GGA-PBEsol gives cubic CoN₂ (No. 205) a K0 of 280 GPa. Experimentally, CoN2 (Pnnm) has a bulk modulus of 216 GPa (in situ high-pressure X-ray diffraction). r²SCAN gives orthorhombic Mn₂GeS₄ (No. 62) a K0 of 60 GPa.